## LaZrNi8B2 in P6/mmm
r²SCAN results
cell volume per atom: 12.2 A^3/atom

## K3Lu3Se2S4 in C2/m
PET-MAD-S 1.6 (machine-learned potential) results
cell volume per atom: 26.0 A^3/atom

## AgBi2Te4 in R-3m
r²SCAN+rVV10 results
cell volume per atom: 34.2 A^3/atom

## C2H2Cl2Cu2N3 in Pnna
r²SCAN+rVV10 results
cell volume per atom: 12.9 A^3/atom
lab value: volume 13.10 Å³/atom (90 K, diffraction)

## HgInPS in R3m
PET-OMat-S (machine-learned potential) results
cell volume per atom: 26.7 A^3/atom

## MgHgSi2As4 in I-4
r²SCAN results
cell volume per atom: 23.7 A^3/atom

## MgHgO2 in R-3m, uniaxial strain ∥ [1-100]: +2%
SCAN+rVV10 results
cell volume per atom: 13.3 A^3/atom

## Ca2Sb2Te2S3 in P-3m1
r²SCAN+rVV10 results
cell volume per atom: 27.0 A^3/atom

## Mo2Al3 in I4/mmm
r²SCAN results
cell volume per atom: 15.3 A^3/atom

## La6Cu2SiGeSe14 in P3, -3.6% uniaxial strain along [1-100]
HSE06 results
cell volume per atom: 25.3 A^3/atom

## RhAsSe in P213, at a pressure of 10 GPa
PET-OMAD-S (machine-learned potential) results
cell volume per atom: 16.2 A^3/atom

## Ca2Cu2Ga in C2/c
PBEsol results
cell volume per atom: 19.9 A^3/atom

## CuAsTe in Pmn21
SevenNet-0 (machine-learned potential) results
cell volume per atom: 21.2 A^3/atom

## cesium silver bismuth chloride double perovskite in Fm-3m
MACE-MPA-0 (machine-learned potential) results
cell volume per atom: 33.3 A^3/atom
lab value: volume 31.43 Å³/atom (293 K, diffraction)

## Ca6Ag5In in Cmmm
r²SCAN results
cell volume per atom: 25.6 A^3/atom

## In5P4Sb in R3m
GFN1-xTB (tight binding) results
cell volume per atom: 27.9 A^3/atom